Simulation summary

At the r2SCAN level, Mg4Nb2O9 (P-3c1) shows a formation energy per atom of -3.06 eV atom⁻¹. As measured, Mg4Nb2O9 (P-3c1) has a formation enthalpy of -4424 kJ/mol (powder, DSC heat of reaction of MgO with Nb2O5).